Calculated properties

Experiment gives CdSO4 (Pmn21) a formation enthalpy of -933.2 kJ/mol (powder, standard thermochemical table). DFT-r2SCAN predicts that α-CdSO₄ (Pmn2₁, orthorhombic) has a formation enthalpy of -1.53 eV per atom.
SCAN gives monoclinic Ag₃VO₄ a formation enthalpy of -1.27 eV per atom.